DFT results

Q: What does PET-MAD-S 1.6 (machine-learned potential) give for BeAg2TiTe4 [Ama2, No. 40]?
A: The bulk modulus K is 47 GPa.

Task: estimate the r2SCAN result for La3Ag2N [Cmmm, No. 65].
Answer: bulk modulus K 69 GPa

Q: What does r²SCAN+U give for Er2Mo2O7 [P21]?
A: The bulk modulus K is 159 GPa.

Task: estimate the r2SCAN result for Hf3V8In [R3m, No. 160].
Answer: bulk modulus K 112 GPa

Q: What does r2SCAN give for Sc2MgCBi [P4/mmm, No. 123]?
A: The bulk modulus K is 93 GPa.

Task: estimate the PBEsol result for HfSn3S6Se2 [C2/m].
Answer: bulk modulus K 39 GPa

Q: What does r2SCAN give for Rb7NaZn2O6 [P-1]?
A: The bulk modulus K is 31 GPa.

Q: What does r2SCAN give for VIr5Al4 [P4/mmm, No. 123]?
A: The bulk modulus K is 252 GPa.

Q: What does r2SCAN give for TiCoBi [F-43m, No. 216]?
A: The bulk modulus K is 136 GPa.

Q: What does r2SCAN give for YPd3Ga4 [P4/mmm, No. 123]?
A: The bulk modulus K is 112 GPa.

Task: estimate the PET-OMAD-S (machine-learned potential) result for Cd4ZnSe5 [I-4m2, No. 119].
Answer: bulk modulus K 53 GPa

Task: estimate the r2SCAN result for LuZnGe [P6_3/mmc, No. 194] (remark: doubtful: it relaxed to a cell whose proportions differ from the given one's by over 8%).
Answer: bulk modulus K 90 GPa

Q: What does vdW-DF-cx give for TlHCl2 [P21/m] (remark: doubtful: it relaxed to a cell whose proportions differ from the given one's by over 8%)?
A: The bulk modulus K is 7 GPa.

In experiments on MgSe (Fm-3m), the bulk modulus is 62.8 GPa (powder, energy-dispersive X-ray diffraction under pressure).
Q: What does r²SCAN+rVV10 give for magnesium selenide [Pm-3n, No. 223]?
A: The bulk modulus K is 40 GPa.

Q: What does r2SCAN give for ZnReF6 [R-3]?
A: The bulk modulus K is 29 GPa.

Q: What does r2SCAN give for Y2CuAuAl6 [P4mm, No. 99]?
A: The bulk modulus K is 96 GPa.